DFT results

compound & symmetry & method & result & observed \\
\hline
BiInAg14 & P4/mmm, #123 & DFT-r2SCAN & E_above_hull 43 meV per atom; energy of cohesion 2.78 eV atom⁻¹; DOS at the Fermi level 0.30 per eV per atom; unrenormalized Sommerfeld coefficient γ_0 11.2 mJ/(mol K²); calculated density 10.35 g cm⁻³; energy of formation including the spin-orbit interaction 0.034 eV atom⁻¹ & - \\
Cr2TiTe4 & C2/m & r2SCAN+rVV10 & E_above_hull 0.0 meV per atom; energy of cohesion 3.81 eV atom⁻¹; DOS at the Fermi level 0.17 per eV per atom; unrenormalized Sommerfeld coefficient γ_0 2.87 mJ/(mol K²); calculated density 6.30 g cm⁻³; energy of formation including the spin-orbit interaction -0.602 eV atom⁻¹ & - \\
Ru3CoNb2 & Cmmm, #65 & PBEsol+DMFT & linear specific heat coefficient γ 17.100 mJ/(mol K²) & - \\
V2Si2O7 & Fd-3m, #227 & r2SCAN+U & S_vib(50 K) 4 J/(mol K); S_vib(100 K) 23 J/(mol K); S_vib(200 K) 78 J/(mol K); S_vib(298 K) 138 J/(mol K); S_vib(600 K) 285 J/(mol K); S_vib(1000 K) 414 J/(mol K) & - \\
Ca2Co2SiC & Immm & DFT-r2SCAN & E_above_hull 10 meV per atom; energy of cohesion 4.64 eV atom⁻¹; DOS at the Fermi level 0.25 per eV per atom; unrenormalized Sommerfeld coefficient γ_0 3.54 mJ/(mol K²); calculated density 3.91 g cm⁻³ & - \\
Ti2Zn2CaO7 & Imm2, #44 & DFT-r2SCAN & heat capacity C_v at 50 K 34 J/(mol K); heat capacity C_v at 100 K 95 J/(mol K); heat capacity C_v at 200 K 184 J/(mol K); heat capacity C_v at 298 K 230 J/(mol K); heat capacity C_v at 600 K 277 J/(mol K); heat capacity C_v at 1000 K 292 J/(mol K) & - \\
FeMnSi2 & P21, #4 & DFT-r2SCAN & E_above_hull 37 meV per atom; energy of cohesion 4.60 eV atom⁻¹; DOS at the Fermi level 0.50 per eV per atom; unrenormalized Sommerfeld coefficient γ_0 4.72 mJ/(mol K²); calculated density 6.11 g cm⁻³ & - \\
PtTe & R-3m, #166 & r2SCAN with the coupling to phonons & linear specific heat coefficient at the r2SCAN level 2.99 mJ/(mol K²) & Sommerfeld coefficient 3 mJ/(mol K²) (from 0.63 to 2.3 K, from the heat capacity, on a single crystal) \\